Calculated properties

Formula & Space group & Method & Remark & Bulk/shear modulus ratio & vl [km/s] & Speed of sound (transverse waves) [km/s] & Average sound velocity [km/s] & Debye temperature TD [K] & κph,min [W m-1 K-1] & experiment \\
\hline
IrZn4 & C2/c & DFT (r2SCAN) & metallic, and in good metals electrons carry most of the heat & 2.56 & 4.38 & 2.22 & 2.49 & 309 & 0.85 & - \\
C14H11NO2 & P-1 & r2SCAN+rVV10 & - & 2.12 & 3.90 & 2.10 & 2.34 & 339 & 1.1 & - \\
Y2Ni2Si & C2/c & DFT (r2SCAN) & metallic, and in good metals electrons carry most of the heat & 2.74 & 5.08 & 2.51 & 2.82 & 322 & 0.83 & - \\
RuPt2 & Immm & DFT (r2SCAN) & metallic, and in good metals electrons carry most of the heat & 2.42 & 4.76 & 2.46 & 2.75 & 334 & 0.89 & - \\
SrAgAuGa2 & Imm2 & DFT (r2SCAN) & metallic, and in good metals electrons carry most of the heat & 3.57 & 3.42 & 1.54 & 1.74 & 186 & 0.46 & - \\
Na2Sn(C2O4)2 & C2/c & DFT (r2SCAN) & - & 1.65 & 4.05 & 2.34 & 2.60 & 333 & 0.90 & - \\
palladium monoselenide & P42/mmc & DFT (r2SCAN) & - & 6.53 & 3.93 & 1.40 & 1.59 & 169 & 0.48 & - \\
Mn3CrSe6 & R-3 & DFT (r2SCAN) & metallic, and in good metals electrons carry most of the heat & 1.94 & 3.98 & 2.20 & 2.45 & 264 & 0.61 & - \\
Tm5NiPb3 & P63/mcm & DFT (r2SCAN) & metallic, and in good metals electrons carry most of the heat & 1.75 & 3.27 & 1.86 & 2.07 & 210 & 0.45 & - \\
Ta2V3P2 & C2/m & DFT (r2SCAN) & metallic, and in good metals electrons carry most of the heat & 2.31 & 6.05 & 3.17 & 3.55 & 438 & 1.2 & - \\
calcium hafnium oxide & Imma & DFT (r2SCAN) & - & 1.76 & 6.67 & 3.79 & 4.22 & 536 & 1.4 & - \\
silver indium ditelluride & Pna21 & r2SCAN+rVV10 & - & 3.31 & 3.22 & 1.50 & 1.68 & 156 & 0.33 & AgInTe2 (I-42d): longitudinal speed of sound = 3.12 km/s (at room temperature, by ultrasonic pulse-echo, on a polycrystal), transverse speed of sound = 1.5 km/s (at room temperature, by ultrasonic pulse-echo, on a polycrystal), mean speed of sound = 1.691 km/s (polycrystal, 295 K, Debye average of ultrasonic pulse-echo speeds), Debye temperature = 155.9 K (extrapolated to 0 K) \\
V2Sb & I4/mmm & DFT (r2SCAN) & metallic, and in good metals electrons carry most of the heat & 1.62 & 4.88 & 2.84 & 3.15 & 356 & 0.85 & - \\
BaPd4Ge4 & I4/m & DFT (r2SCAN) & metallic, and in good metals electrons carry most of the heat & 3.43 & 4.02 & 1.84 & 2.08 & 228 & 0.58 & - \\
Rh2ZnGa & Fm-3m & DFT (r2SCAN) & metallic, and in good metals electrons carry most of the heat & 2.18 & 5.64 & 3.01 & 3.36 & 422 & 1.2 & - \\
InIrO4 & P21/c & DFT (r2SCAN) & - & 2.42 & 6.04 & 3.12 & 3.49 & 457 & 1.3 & - \\
CaMg6Zn6 & P6/mmm & DFT (r2SCAN) & metallic, and in good metals electrons carry most of the heat & 1.55 & 5.07 & 2.99 & 3.31 & 372 & 0.88 & - \\
Nb2Ga3 & Fdd2 & DFT (r2SCAN) & metallic, and in good metals electrons carry most of the heat & 1.96 & 5.66 & 3.12 & 3.48 & 411 & 1.0 & - \\
RbS2IO8 & C2/m & DFT (r2SCAN) & - & 2.39 & 2.78 & 1.44 & 1.61 & 183 & 0.46 & - \\
ZrSnO4 & I-4m2 & DFT (r2SCAN) & - & 4.01 & 6.64 & 2.87 & 3.25 & 400 & 1.2 & - \\
Sr3LaCu2O8 & Amm2 & DFT (r2SCAN) & metallic, and in good metals electrons carry most of the heat & 1.90 & 6.18 & 3.44 & 3.83 & 485 & 1.3 & - \\
Mg2Co3Sn & R-3m & DFT (r2SCAN) & metallic, and in good metals electrons carry most of the heat & 1.70 & 5.50 & 3.15 & 3.50 & 418 & 1.1 & - \\
CaMnSe2 & R-3m & DFT (r2SCAN) & - & 1.78 & 4.82 & 2.73 & 3.04 & 318 & 0.71 & - \\
Y2FeRh2Ir2B4 & Fmmm & DFT (r2SCAN) & metallic, and in good metals electrons carry most of the heat & 1.80 & 6.00 & 3.39 & 3.77 & 477 & 1.3 & - \\